Measured properties

composition, source, unit cell volume [Å³]
"CaZnSi2O6 (C2/c, 40 atoms per cell, 298 K, diffraction)", experimental, 443.8